DFT results

With r2SCAN, we obtain for Y2Ir2Zn in C2/c a compression modulus of 115 GPa.
With r2SCAN + SOC, we obtain for holes in SrCaZnSbAs in Cmc21 (remark: The undoped crystal's own electrons and holes change the coefficient by 10 μV/K or more up to 10¹⁸ per cm³ at 900 K, and the second set's often at heavier doping and lower temperature too. Those values hang on the gap, and on giving electrons and holes the same relaxation time. r2SCAN usually makes a gap too narrow. HSE06 gives these bands a gap of 0.83 eV) a peak relaxation-time-normalized power factor at 300 K with S at least 100 μV K⁻¹ in absolute value of 2.5 ×10¹⁰ W/(m K² s).
Calculations on CuNi<sub>2</sub>Fe<sub>3</sub>(PO<sub>4</sub>)<sub>6</sub> in #146 with r2SCAN+U yield a saturation magnetisation μ_0M_s of 0.42 T and a Fermi-level spin polarization of 73 %.
Calculations on PmNiSi<sub>3</sub> in #107 with r2SCAN yield an elongation of the equilibrium crystal habit of 1.18, a flatness of the crystal's equilibrium form of 1, a percentage of total facet area from the dominant form in the equilibrium morphology of 42 %, a Wulff-shape surface energy Σγ_hkl A<sub>hkl</sub>/ΣA_hkl of 1.17 J/m^2, a nanoparticle formation energy (size 5 nm) of -0.485 eV/atom and an ECS sphericity of 0.94.
Calculations on MgZr<sub>3</sub> in #69 with LAK yield an electronic DOS in a window of about ±0.4 eV centered on the Fermi energy of 0.924 states/eV per atom.
Calculations on Fr<sub>2</sub>CuBrCl<sub>6</sub> in #139 with r2SCAN+rVV10 yield an average QTAIM atomic volume of Fr of 42.7 Å³, an average QTAIM atomic volume of Cu of 10.4 Å³, an average QTAIM atomic volume of Br of 25.8 Å³ and an average QTAIM atomic volume of Cl of 29.8 Å³.
Calculations on Cr<sub>3</sub>SeBr<sub>7</sub> in #156 with r2SCAN+U+rVV10 yield a Curie temperature of 63 K, a MFA critical temperature T<sub>c</sub> of 240 K, a Weiss temperature θ<sub>W</sub> of 240 K, a spin-wave bandwidth of 67 meV, a quadratic spin-wave dispersion coefficient of 36 meV Å² and an exchange constant A of 0.46 pJ/m.
With r2SCAN, we obtain for a (131)-oriented surface of FePt<sub>2</sub> in #63 (terminated by FePt<sub>2</sub> over FePt<sub>2</sub>) a scalar surface stress ½ Tr f (positive if tensile) of 3.2 N/m.
With r2SCAN with HSE06 band edges, we obtain for a substitutional La impurity at the Ca site (LaCa) in dicalcium germanide in #62 (Wyckoff 4c, x = 0.02, y = 0.25, z = 0.18, in the chemical potential limit that most favors the defect) a formation energy E<sub>f</sub> of the defect with charge +1 for a Fermi level at the top of the valence band of -0.29 eV and a formation energy E<sub>f</sub> of the defect with charge 0 for a Fermi level at the top of the valence band of 0.44 eV.
With r2SCAN, we obtain for CoNi4Al5 in P4/mmm a Fermi-level density of states of 0.38 per eV per atom.
With r2SCAN, we obtain for Ba<sub>2</sub>Ca in #166 a compression modulus of 10 GPa.
With r2SCAN, we obtain for a substitutional Pd impurity at the Sc site (PdSc) in rock-salt scandium monoselenide in #225 (1/16 substitution) an a of 5.484 Å, a mean distance between the dopant and its 6 nearest neighbours of 2.630 Å and a relative change in volume per atom of 1.250 %.
Calculations on orthorhombic germanium monosulfide in #62 with B3LYP yield a high-frequency relative permittivity of 5.97. Measurements on it find an electronic permittivity of 14.8 (along c).
Calculations on Ba<sub>2</sub>V<sub>3</sub>F<sub>12</sub> in #2 with r2SCAN+U yield a total magnetic moment per atom of 0.41 μB/atom.
With r2SCAN+U, we obtain for 8H-barium manganite in #194 (at a temperature of 600 K) a lattice thermal conductivity along the a axis of 2.0 W/m-K, a κ<sub>L</sub> along b of 2.0 W/m-K and a lattice thermal conductivity κ<sub>l</sub> in the c direction of 3.0 W/m-K.
With PBEsol, we obtain for Al substituting for Si in Ti3SiO8 in P2/m (1 in 4) a substitutional energy of 0.70 eV.
Calculations on CeInSiS<sub>4</sub> in #2 with r2SCAN+rVV10 yield a closest Si–S contact distance of 2.10 Å, a closest Ce–S contact distance of 2.85 Å and a closest In–S contact distance of 3.15 Å.
Calculations on Cu<sub>2</sub>ZnIn in #123 with r2SCAN yield a 3d-projected local density of states at the Fermi level per eV per copper atom of 0.044, a 3d-projected local density of states at the Fermi level per eV per zinc atom of 0.005, a 5s-projected local density of states at the Fermi level per eV per indium atom of 0.064 and a 5p-projected local density of states at the Fermi level per eV per indium atom of 0.23.
With r2SCAN+rVV10, we obtain for Gd<sub>2</sub>GeCl<sub>2</sub> in #164 a closest Gd–Cl contact distance of 2.84 Å and a closest Gd–Ge contact distance of 2.89 Å.
Calculations on SrReTeO6 in P312 with PBEsol yield an electronic DOS in a window of about ±0.2 eV centered on the Fermi energy of 0.429 states/eV per atom, a degree of spin polarisation around E<sub>F</sub> of 95.32 % and a largest single-site spin moment (m<sub>max</sub>) of 0.570 Bohr magnetons.
Calculations on ZrS2 in Fd-3m with HSE06 yield a calculated smallest valence-to-conduction band separation at the same k-point of 1.25 eV and a calculated E<sub>g</sub> (with SOC) of 1.22 eV. Experimentally, ZrS2 (1T octahedral layered, P-3m1) has a band gap of 1.68 eV.
Calculations on WPt<sub>2</sub>Ni in #139 with HSE06 yield an electronic DOS in a window of about ±0.2 eV centered on the Fermi energy of 0.452 states/eV per atom and a mean magnitude of the group velocity on the Fermi surface of 4.577 10⁵ m/s.
With r2SCANh, we obtain for Sn2Te3 in R-3m a formation enthalpy of -0.20 eV/atom.
Calculations on alpha-strontium metatantalate with r2SCAN yield a dE_g/dP of 29.2 meV/GPa, a calculated hydrostatic deformation potential of the gap (dE_g/dlnV) of -4.00 eV, a calculated direct-gap volume deformation potential a<sub>V</sub> of -4.00 eV and a bulk modulus of 137 GPa.
With LDA, we obtain for NbCu<sub>3</sub> in #139 a volume per atom of 12.5 Å³/atom.
Calculations on Sc<sub>5</sub>Co<sub>2</sub> in #15 with r2SCAN yield a shear modulus of 23 GPa and an E of 63 GPa.
With HSE06, we obtain for Ag<sub>2</sub>HgSnTeS<sub>3</sub> in #8 a calculated smallest valence-to-conduction band separation at the same k-point of 0.66 eV.
Calculations on C<sub>14</sub>H<sub>13</sub>N<sub>3</sub>O<sub>4</sub>S<sub>2</sub> in #2 with r2SCAN+rVV10 yield an n-type DOS effective mass of 3.6 mₑ, an effective density of states at the conduction band edge at 300 K of 1.7e+20 cm⁻³, an energy distance from the lowest conduction band to the next of 0.01 eV, a m<sub>h</sub> of 3.6 mₑ, a hole density-of-states effective mass of 5.2 mₑ and a valence-band effective DOS at 300 K of 2.9e+20 cm⁻³.
Calculations on Y on Cu's site in Y3CuGeSe7 in P63 (in the growth that favours it most) with r2SCAN with HSE06 band edges (remark: further charges may be stable) yield a formation energy E<sub>f</sub> of the defect with charge +2 for a Fermi level at the top of the valence band of -0.26 eV and a formation energy E<sub>f</sub> of the defect with charge 0 for a Fermi level at the top of the valence band of 3.48 eV.
Calculations on Ni4S in P-421c with r2SCAN yield a 3d-projected local density of states at the Fermi level per eV per nickel atom of 0.80 and a 3p-projected local density of states at the Fermi level per eV per sulfur atom of 0.22.
Calculations on Ti<sub>2</sub>CrGa in #123 with r2SCAN yield a C11 of 229 GPa, a C12 of 90.2 GPa, a C13 of 101 GPa, a C33 of 213 GPa, a C44 of 87.8 GPa and a C66 of 96.1 GPa.
With r2SCAN with HSE06 band edges, we obtain for a substitutional In impurity at the Cd site (InCd) in K<sub>2</sub>Cd(SeO<sub>3</sub>)<sub>2</sub> in #166 (in the growth regime where the defect forms most readily) (remark: further charges may be stable) a midgap formation energy of 0.40 eV.